Crystal  Symmetry  System  Method  Result  measured
CaZr₄S₈  C2/m  -  DFT-r2SCAN  bandwidth of hyperbolic dispersion 0.98 eV; mean imaginary part of the interband dielectric function from 800 to 2500 nm 0.63  -
Ti4MoAl3  Cm  -  r²SCAN+D3(BJ)-ATM  DOS within ~0.4 eV of EF 0.767 states/eV per atom  -
RuSbO₄  I4₁md  at a temperature of 600 K  DFT-r2SCAN  κL along a 16 W/mK; κL along b 16 W/mK; c-axis phonon thermal conductivity kph 23 W/mK  -
Sr₂Bi₃V₃O₁₄  P1̄  -  r²SCAN shifted to the HSE06 gap  static refractive index n(0) 2.11; high-frequency relative permittivity 4.44; refractive index at a wavelength of 589 nm 2.17; zero-frequency electronic birefringence Δn(0) 0.037; birefringence (λ = 589 nm) 0.041; Abbe's number 23  -
PtAl(100) with a cubic TaN(100) overlayer  -  -  r²SCAN+rVV10  ideal work of separation 2.23 J/m2; minimum distance across the interface d_min 2.63 angstrom; ΔΦ (TaN relative to PtAl) -1.41 eV  -
C12H32Au2Cl8N2O6  P-1  -  r²SCAN+rVV10  mean net atomic charge of N from Bader analysis -1.11 e; mean net atomic charge of H from Bader analysis 0.18 e; mean net atomic charge of Au from Bader analysis 0.85 e; mean net atomic charge of C from Bader analysis 0.43 e; mean net atomic charge of O from Bader analysis -1.16 e; mean net atomic charge of Cl from Bader analysis -0.42 e  -
Ti₄Sn₂N  I4/mmm  -  DFT-r2SCAN  wavelength of the reflectance dip 580 nm; reflectance at the dip 44 %  -
V₃Si₀.₂₅Ga₀.₇₅  Pm3̄n  statistically disordered mixed crystal  DFT-r2SCAN  site-averaged size of the atomic-sphere spin moment on vanadium 0.72 μ_B  -
AlGaAs2O8  I-4m2  -  DFT (LDA)  calculated E_gap 2.30 eV  -
HfZr2Ni3PdAs4  Pm  electrons  HSE06 + spin-orbit coupling  S at carrier concentration 1e+18 cm⁻³ and T = 900 K 0 μV/K; S at carrier concentration 1e+19 cm⁻³ and T = 900 K 0 μV/K; S at carrier concentration 1e+20 cm⁻³ and T = 900 K -4 μV/K; S at carrier concentration 1e+21 cm⁻³ and T = 900 K -33 μV/K  -
GaCrTeO₆  P4₂nm  at a temperature of 300 K  r²SCAN+U  a-axis κph within one 100 nm crystallite 14 W/mK; κL ∥ b (within one 100 nm grain) 14 W/mK; lattice thermal conductivity along the c axis within a single 100 nm grain 13 W/mK  -
Sr2Pd3Si2  C2/m  -  DFT-r2SCAN  Fermi-level DOS projected onto Sr 4d orbitals (per eV per Sr atom) 0.17; Fermi-level DOS projected onto Pd 4d orbitals (per eV per Pd atom) 0.14; Fermi-level DOS projected onto Si 3p orbitals (per eV per Si atom) 0.33  -
Na3Mg2NpS6  C2/m  -  DFT-r2SCAN  C44 28.6 GPa; C55 28.6 GPa; C66 28.8 GPa; C15 -3.2 GPa; C25 3.0 GPa; C35 0.3 GPa  -
BaSr₅S₆  C2/m  -  r²SCAN+rVV10  C46 12.4 GPa  -
RbOs2O6  Fd-3m  -  HSE06+D3  average volume per atom 14.1 A^3/atom  volume 14.34 Å³/atom (2 K, diffraction)
Sr₂Rh₃ZnSn₄  P4̄m2  -  DFT-r2SCAN  size of the Zn NMR quadrupolar coupling CQ 1.61 MHz; highest ν_NQR(Zn) 0.483 MHz  -